{"compound": "Sb₂Te₂S", "space_group": "Pnma", "method": "r2SCAN+rVV10", "G-modulus [GPa]": 15, "E-modulus [GPa]": 39}
{"compound": "TiOF₂", "space_group": "C222₁", "method": "r2SCAN+rVV10", "Ti-projected mean phonon frequency [1/cm]": 346, "O-projected mean phonon frequency [1/cm]": 431, "F-projected mean phonon frequency [1/cm]": 315}
{"compound": "Y₂Si₃", "space_group": "Imm2", "system": "(001) face", "method": "r2SCAN", "surface energy per unit area [J/m2]": 1.06}
{"compound": "GdRuSi", "space_group": "P4/nmm", "method": "r2SCAN", "d(log moment)/d(log volume)": 0.11, "B [GPa]": 94.0}
{"compound": "Hg₂CuRb₃F₉", "space_group": "C2/m", "method": "r2SCAN", "electron effective mass along b [mₑ]": 0.95, "electron effective mass at 26° from the c axis [mₑ]": 1.3, "electron effective mass me* at 9° to [101] [mₑ]": 5.0}
{"compound": "Pt₃Co₃ReMn₂V₃", "space_group": "P1̄", "method": "MACE-MPA-0 (machine-learned potential)", "G_VRH [GPa]": 118.0, "VRH Young's modulus [GPa]": 295.8, "maximum zone-centre phonon frequency ω_max of the modelled cell [1/cm]": 250.0, "ΔH_mix relative to VMnCoPt (Pmmm) and VReCoPt (Pmmm) [meV per atom]": -0.100, "Poisson's ratio (Voigt–Reuss–Hill average)": 0.253, "longitudinal sound velocity vl (polycrystalline) [km/s]": 5.295}
{"compound": "amorphous Nb61Zr39 oxide", "method": "r2SCAN+rVV10", "remark": "a learned potential made the glass", "mass density [g/cm3]": 4.83}
{"compound": "Zn₄Pt₄La₃", "space_group": "Immm", "method": "r2SCAN", "u_rms(Zn) along a at 298 K [Å]": 0.112, "rms vibrational amplitude of Zn in the b direction at 298 K [Å]": 0.110, "√⟨u_c²⟩ of Zn at 298 K [Å]": 0.111}
{"compound": "FeBiSr₂O₅", "space_group": "Cmc2₁", "method": "r2SCAN+U", "main component Vzz of the EFG tensor at Bi [×10²¹ V/m²]": -60.6, "asymmetry parameter of the electric field gradient at Bi": 0.16, "magnitude of e²qQ/h at the Bi site [MHz]": 618, "highest Bi NQR frequency [MHz]": 103, "main component Vzz of the EFG tensor at Fe [×10²¹ V/m²]": 8.09, "asymmetry parameter of the electric field gradient at Fe": 0.50}
{"compound": "Pb₃Th", "space_group": "Pm3̄m", "method": "r2SCAN", "N(EF) with SOC [per eV per atom]": 0.95}
{"compound": "rhombohedral Al₄C₃", "system": "(112̄0) biaxial strain, ε = -1.5%", "method": "r2SCAN", "atomic volume [Å^3/atom]": 11.2, "lab value": "unstrained Al4C3 (R-3m): volume 11.42 Å³/atom (diffraction)"}
{"compound": "Cs2NaTlF6", "space_group": "Fm-3m", "method": "r2SCAN", "bulk modulus K [GPa]": 39}